At the optB86b-vdW level, Mg2Ti in P-3m1 shows a ρ of 2.69 g/cm3, an energy above the convex hull of competing phases of 165 meV per atom and an electronic DOS g(E<sub>F</sub>) of 0.78 per eV per atom. At the r2SCAN level, ZrTi3O8 in Pm (-1.2% uniaxial strain along [010]) shows a unit-cell parameter a of 4.971 Å, a b-axis length of 3.014 Å, a c of 9.621 Å, a ρ of 4.181 g/cm3, an avg. NN distance r<sub>NN</sub> of 1.934 Å and a smallest first-neighbour distance of titanium of 1.877 Å. At the r2SCAN level, KNaMgTe2 in I-4m2 shows an electron effective mass m* of 0.23 mₑ. According to r2SCAN, of the electrons alone, at long wavelengths, Y<sub>3</sub>Ta<sub>2</sub>NbO<sub>12</sub> in C2/c has a birefringence δ of 0.113 and an optical index n of 2.086. At the BEEF-vdW level, ZrScB<sub>4</sub> in P6/mmm shows a calculated band gap of 0.00 eV. According to r2SCAN with HSE06 band edges, a H interstitial in IrPS in P2<sub>1</sub>3 (in the growth limit that most favours this defect) has an E<sub>form</sub> at the VBM (q = +1) of 0.61 eV, an E<sub>form</sub> at the VBM (q = 0) of 3.08 eV and an E<sub>form</sub> at the VBM (q = -1) of 4.31 eV. At the r2SCAN+rVV10 level, InN(11-20)/V<sub>2</sub>Se<sub>9</sub>(110) shows a work of separation of 1.11 J/m², a shortest nearest-neighbor distance across the interface of 1.80 Å and an interface dipole of -0.26 eV. At the r2SCAN level, thorium oxide telluride (ThOTe) in P4/nmm shows a fractional area of the dominant set of symmetry-equivalent faces on the Wulff polyhedron of 88 %, a flatness of the equilibrium crystal shape of 14.33 and an equilibrium crystal shape (ECS) elongation of 1. According to r2SCAN, RbNpMoO<sub>6</sub> in C2/m has a mean atomic volume of 17.0 Å^3/atom. According to r2SCAN with HSE06 band edges, In on Sn's site in Ba3Sn2 in P43212 has a zero-phonon line (ZPL) for hole capture at q = -1 of 0.41 eV, a reorganization energy for hole capture by the q = -1 defect of 0.05 eV, a luminescence band maximum for radiative capture of a hole by the defect with charge -1 of 0.36 eV and an emission bandwidth at room temperature for hole capture by a center of charge -1 of 0.12 eV. At the HSE06 level, orthorhombic silver(I) chromate shows a calculated band gap of 2.39 eV. Experiment gives it a band gap of 1.8 eV (295 K, optical absorption edge). According to rVV10, a sheet of ZrSHBr in R3m (1 layer) has a cleavage energy of 0.42 J/m². At the SCAN+rVV10 level, a (010)-oriented surface of Cd<sub>4</sub>HgS<sub>3</sub>Te<sub>2</sub> in Cm (d<sub>slab</sub> = 8.6 Å) shows a surface electron affinity (EA) of 4.15 eV. According to r2SCAN with HSE06 band edges, Li incorporated on the Be sublattice in HgBeSe<sub>2</sub> in Pna2<sub>1</sub> (in the growth limit that most favours this defect) (remark: further charges may be stable) has a formation energy with the Fermi level at midgap of 0.15 eV. According to r2SCAN+U, harmonic, La-327 (La<sub>3</sub>Ni<sub>2</sub>O<sub>7</sub>) in P2<sub>1</sub>/m (element: O) has a single-axis r.m.s. atomic displacement √⟨u²⟩ of O at T = 298 K (r2SCAN with Hubbard U) of 0.099 Å. According to r2SCAN, BaCaMg2Ag4 in R-3m has a density of states at the Fermi energy of 0.47 per eV per atom. According to r2SCAN, zinc metagermanate (ZnGeO<sub>3</sub>) in C2/c has a Fröhlich polaron constant α of conduction electrons of 1.47, a polaron binding energy for electrons of 90 meV, a m*<sub>pol</sub> (electron) of 0.39 mₑ, a hole Fröhlich parameter α<sub>h</sub> of 3.90, a binding energy E<sub>pol</sub> of a hole polaron of 246 meV and a hole polaron effective mass of 5.1 mₑ. According to r2SCAN+rVV10, BaMgRuP in P4/nmm has a width of the hyperbolic region of 0.00 eV and an interband ε<sub>2</sub> averaged over 800–2500 nm of 21. At the r2SCAN level, barium trisulfide (BaS<sub>3</sub>) in Aea2 (uniaxial strain ε = -2.4% along [010]) shows a lowest zone-centre optic mode frequency (negative when imaginary) of 40.86 1/cm, an average high-frequency dielectric constant of 4.528 and an isotropically averaged refractive index n(λ → ∞) of 2.128. At the r2SCAN+rVV10 level, CsEr5S8 in C2/m shows an Er–S nearest-neighbor distance of 2.62 Å and a Cs–S nearest-neighbor distance of 3.63 Å. According to r2SCAN+U+rVV10, MgMn<sub>2</sub>I<sub>6</sub> in P-31m has a bulk modulus K of 19 GPa. At the PET-OMAD-S (machine-learned potential) level, Ti<sub>2</sub>Al<sub>3</sub> in Fdd2 (remark: without LO-TO splitting) shows a highest Γ-point phonon frequency of 404 1/cm. At the HSE06 level, Pd incorporated on the Ni sublattice (site 1 of 2) in CrRhNi<sub>6</sub> in P-6m2 (site fraction 1/18) (remark: doubtful: the cell isn't fully relaxed) shows a near-Fermi-level density of states (DOS, window half-width ≈ 0.4 eV) of 0.316 states/eV per atom, a spin polarisation in the vicinity of the Fermi level of -11.06 %, a total spin moment per cell of 32.48 μ_B and a largest local magnetic moment (spin contribution) of 3.713 μ_B. According to r2SCAN shifted to the HSE06 gap, TlGdCu<sub>2</sub>F<sub>8</sub> in I422 has a photon energy at which the direct absorption coefficient reaches 1 μm⁻¹ of 3.86 eV, a calculated absorption threshold measured from the band-gap energy of 0.06 eV, a photon energy at which the direct absorption coefficient reaches 10 μm⁻¹ of 3.94 eV, a direct optical absorption coefficient α at λ = 589 nm of 0.00 per μm and an ideal solar cell efficiency for a 0.5 μm thick absorber with direct absorption only of 0.2 %.